formula  space group  system  theory  result  expt.
monoclinic La8Co2In intermetallic  C2/m, monoclinic  -  r²SCAN  ΔE_hull 63 meV atom⁻¹; cohesive energy of the solid 4.06 eV atom⁻¹; total DOS at the Fermi energy 0.95 per eV per atom; bare electronic specific heat coefficient γ 24.5 mJ/(mol K²); mass density 6.76 g cm⁻³  -
orthorhombic niobium platinum nitride Nb3PtN  Cmcm, orthorhombic  -  r²SCAN  ΔE_hull 74 meV atom⁻¹; cohesive energy of the solid 6.79 eV atom⁻¹; total DOS at the Fermi energy 0.71 per eV per atom; bare electronic specific heat coefficient γ 8.35 mJ/(mol K²); mass density 10.87 g cm⁻³; heat of formation with spin-orbit effects included -0.843 eV atom⁻¹  -
orthorhombic Ag5PS4Cl2  Amm2, orthorhombic  -  r²SCAN  phonon contribution to the entropy (T = 50 K) 114 J/(mol K); phonon contribution to the entropy (T = 100 K) 226 J/(mol K); phonon contribution to the entropy (T = 200 K) 384 J/(mol K); phonon contribution to the entropy (T = 298 K) 490 J/(mol K); phonon contribution to the entropy (T = 600 K) 690 J/(mol K); phonon contribution to the entropy (T = 1000 K) 841 J/(mol K)  -
tetragonal PtCu4Zn5 intermetallic  P4/mmm, tetragonal  -  r²SCAN  ΔE_hull 26 meV atom⁻¹; cohesive energy of the solid 3.06 eV atom⁻¹; total DOS at the Fermi energy 0.24 per eV per atom; bare electronic specific heat coefficient γ 5.7 mJ/(mol K²); mass density 10.08 g cm⁻³; heat of formation with spin-orbit effects included -0.196 eV atom⁻¹  -
orthorhombic WCr5 intermetallic  Cmmm, orthorhombic  -  PBEsol+DMFT  electronic specific heat coefficient Cel/T 15.174 mJ/(mol K²)  -
orthorhombic zinc hafnium oxide Zn2HfO4  Pnnm, orthorhombic  -  PET-MAD, harmonic, on a structure that the potential relaxed and DFT didn't  edge ratio ν_high/ν_low of the lowest-lying vibrational band gap predicted by an ML potential (1 for a gapless spectrum) 1; ZPE (MLIP) 61.9 meV atom⁻¹; harmonic lattice entropy at 298 K from ML force field phonons 149.1 J/(mol K)  -
rhombohedral zirconium vanadium carbide ZrV2C2  R-3m, rhombohedral  cell parameters taken from TaV2C2  PBEsol+DMFT  electronic specific heat coefficient Cel/T 6.265 mJ/(mol K²)  -
MgZnS2  Cm  -  r²SCAN  phonon contribution to the entropy (T = 50 K) 10.0 J/(mol K); phonon contribution to the entropy (T = 100 K) 32.4 J/(mol K); phonon contribution to the entropy (T = 200 K) 76.0 J/(mol K); phonon contribution to the entropy (T = 298 K) 109.6 J/(mol K); phonon contribution to the entropy (T = 600 K) 174.8 J/(mol K); phonon contribution to the entropy (T = 1000 K) 224.8 J/(mol K)  -
tetragonal lanthanum magnesium iridium boride La2MgIr5B2  P4/mbm, tetragonal  -  r²SCAN  ΔE_hull 190 meV atom⁻¹; cohesive energy of the solid 6.32 eV atom⁻¹; total DOS at the Fermi energy 0.31 per eV per atom; bare electronic specific heat coefficient γ 7.3 mJ/(mol K²); mass density 13.48 g cm⁻³; heat of formation with spin-orbit effects included -0.539 eV atom⁻¹  -
monoclinic silver zinc fluoride AgZnF4  P21/c, monoclinic  -  r²SCAN  isochoric heat capacity CV at T = 50 K 32.4 J/(mol K); isochoric heat capacity CV at T = 100 K 74.4 J/(mol K); isochoric heat capacity CV at T = 200 K 116.4 J/(mol K); isochoric heat capacity CV at T = 298 K 132.0 J/(mol K); isochoric heat capacity CV at T = 600 K 144.6 J/(mol K); isochoric heat capacity CV at T = 1000 K 147.6 J/(mol K)  -
tetragonal VMn2Zn intermetallic  P4/mmm, tetragonal  (110) surface plane, 4.1 Å thin film  PBEsol+DMFT  electronic specific heat coefficient Cel/T 64.96 mJ/(mol K²)  -
orthorhombic MgCaSrSbAs  Cmc21, orthorhombic  -  r2SCAN+rVV10  phonon contribution to the entropy (T = 50 K) 22.0 J/(mol K); phonon contribution to the entropy (T = 100 K) 67.0 J/(mol K); phonon contribution to the entropy (T = 200 K) 137.0 J/(mol K); phonon contribution to the entropy (T = 298 K) 183.0 J/(mol K); phonon contribution to the entropy (T = 600 K) 267.5 J/(mol K); phonon contribution to the entropy (T = 1000 K) 331.0 J/(mol K)  -
orthorhombic tantalum ruthenium silicide TaRuSi  Cmcm, orthorhombic  -  PBEsol+DMFT  electronic specific heat coefficient Cel/T 4.200 mJ/(mol K²)  TaRuSi (Ima2): Sommerfeld coefficient 7.86 mJ/(mol K²) (at low temperatures, from the heat capacity, on a polycrystal)
monoclinic ordered Ta0.5Nb0.5P  Pc, monoclinic  -  PBEsol+DMFT  electronic specific heat coefficient Cel/T 0.144 mJ/(mol K²)  -
tetragonal RhPt2Sn intermetallic  P4/mmm, tetragonal  -2.4% uniaxial deformation along [110]  PBEsol+DMFT  electronic specific heat coefficient Cel/T 7.256 mJ/(mol K²)  -
rhombohedral Ba3Pd8Pt intermetallic  R-3m, rhombohedral  -  r²SCAN  ΔE_hull 0.0 meV atom⁻¹; cohesive energy of the solid 4.26 eV atom⁻¹; total DOS at the Fermi energy 0.82 per eV per atom; bare electronic specific heat coefficient γ 23.2 mJ/(mol K²); mass density 9.92 g cm⁻³; heat of formation with spin-orbit effects included -0.536 eV atom⁻¹  -
BiMg2ZrO6  R3  -  r²SCAN  isochoric heat capacity CV at T = 50 K 23 J/(mol K); isochoric heat capacity CV at T = 100 K 72 J/(mol K); isochoric heat capacity CV at T = 200 K 156 J/(mol K); isochoric heat capacity CV at T = 298 K 197 J/(mol K); isochoric heat capacity CV at T = 600 K 234 J/(mol K); isochoric heat capacity CV at T = 1000 K 244 J/(mol K)  -
Ag5ZnSn  P4/mmm  -  r²SCAN  ΔE_hull 96 meV atom⁻¹; cohesive energy of the solid 2.65 eV atom⁻¹; total DOS at the Fermi energy 0.33 per eV per atom; bare electronic specific heat coefficient γ 5.53 mJ/(mol K²); mass density 9.21 g cm⁻³; heat of formation with spin-orbit effects included 0.081 eV atom⁻¹  -
orthorhombic yttrium nickel silicide Y2Ni5Si3  Ibam, orthorhombic  -  r²SCAN  ΔE_hull 42 meV atom⁻¹; cohesive energy of the solid 5.26 eV atom⁻¹; total DOS at the Fermi energy 0.56 per eV per atom; bare electronic specific heat coefficient γ 13.2 mJ/(mol K²); mass density 6.31 g cm⁻³  -
SnFe3Ge2  P6/mmm  -1.5% uniaxial strain along [11-20], other dimensions held  PBEsol+DMFT  electronic specific heat coefficient Cel/T 133.86 mJ/(mol K²)  -
Sc2Rh3Si  R-3m  -  r²SCAN  ΔE_hull 49 meV atom⁻¹; cohesive energy of the solid 5.87 eV atom⁻¹; total DOS at the Fermi energy 0.61 per eV per atom; bare electronic specific heat coefficient γ 8.58 mJ/(mol K²); mass density 7.52 g cm⁻³  -
orthorhombic NbAl intermetallic  Cmmm, orthorhombic  -  PET-OMAD-S (machine-learned potential)  minimum optical phonon frequency ω_min at the Γ point (imaginary modes negative) 200.1 cm^-1; average linear thermal expansion coefficient at 300 K 8.098 ppm/°C; mode-averaged Grüneisen parameter at T = 300 K 1.534; constant-pressure heat capacity at 300 K 45.58 J/(mol K); 298.15 K entropy 52.56 J/(mol K)  -
tetragonal Pt6CdSn intermetallic  P4/mmm, tetragonal  -  r²SCAN  ΔE_hull 0.0 meV atom⁻¹; cohesive energy of the solid 5.13 eV atom⁻¹; total DOS at the Fermi energy 0.75 per eV per atom; bare electronic specific heat coefficient γ 14.16 mJ/(mol K²); mass density 18.01 g cm⁻³; heat of formation with spin-orbit effects included -0.290 eV atom⁻¹  -
L12 ScPt3  Pm-3m  -  a learned potential, harmonic, at constant volume, on a structure that the potential relaxed and DFT didn't  constant-volume heat capacity CV at 298 K (MLIP, harmonic approximation) 94.4 J/(mol K)  -
monoclinic Cu2BS3  Cc, monoclinic  -  r²SCAN  isochoric heat capacity CV at T = 50 K 25.2 J/(mol K); isochoric heat capacity CV at T = 100 K 59.4 J/(mol K); isochoric heat capacity CV at T = 200 K 103.8 J/(mol K); isochoric heat capacity CV at T = 298 K 123.6 J/(mol K); isochoric heat capacity CV at T = 600 K 142.2 J/(mol K); isochoric heat capacity CV at T = 1000 K 147.0 J/(mol K)  -
trigonal nickel tin phosphide Ni10SnP3  P-3m1, trigonal  -  r²SCAN  ΔE_hull 0.0 meV atom⁻¹; cohesive energy of the solid 4.71 eV atom⁻¹; total DOS at the Fermi energy 0.32 per eV per atom; bare electronic specific heat coefficient γ 10.6 mJ/(mol K²); mass density 8.33 g cm⁻³; heat of formation with spin-orbit effects included -0.423 eV atom⁻¹  -
Mn3FeAl6  Amm2  -  PBEsol+DMFT  electronic specific heat coefficient Cel/T 95.42 mJ/(mol K²)  -
orthorhombic MgScCo2Ni2 intermetallic  Imm2, orthorhombic  -  PBEsol+DMFT  electronic specific heat coefficient Cel/T 34.914 mJ/(mol K²)  -
SrRu2Se6  P-31m  -  PBEsol+DMFT  electronic specific heat coefficient Cel/T 7.794 mJ/(mol K²)  -
C2H12ClNNa2O8P2  P21/m  -  r2SCAN+rVV10  isochoric heat capacity CV at T = 50 K 59 J/(mol K); isochoric heat capacity CV at T = 100 K 151 J/(mol K); isochoric heat capacity CV at T = 200 K 269 J/(mol K); isochoric heat capacity CV at T = 298 K 342 J/(mol K); isochoric heat capacity CV at T = 600 K 479 J/(mol K); isochoric heat capacity CV at T = 1000 K 566 J/(mol K)  -
rock-salt CaSe  Fm-3m  -  PET-OMAD-S (machine-learned potential)  average linear thermal expansion coefficient at 300 K 15.17 ppm/°C; mode-averaged Grüneisen parameter at T = 300 K 1.408; constant-pressure heat capacity at 300 K 48.56 J/(mol K); 298.15 K entropy 70.66 J/(mol K)  heat capacity 48.1 J/(mol K) (B1, 298.15 K), standard entropy 67 J/(mol K) (single crystal, 298 K)
tetragonal MgFe3Cu2Al4 intermetallic  P4/mmm, tetragonal  double counting: fixed, bands: pbesol, kelvin: 600  PBEsol+DMFT at 600 K with a fixed double counting  DMFT magnetic-ion character of the band-edge states (lesser of the two edge values, 0 if there is no gap or a broad band defines it) 0.00 %; electronic heat capacity coefficient by DMFT 39 mJ/(mol K²)  -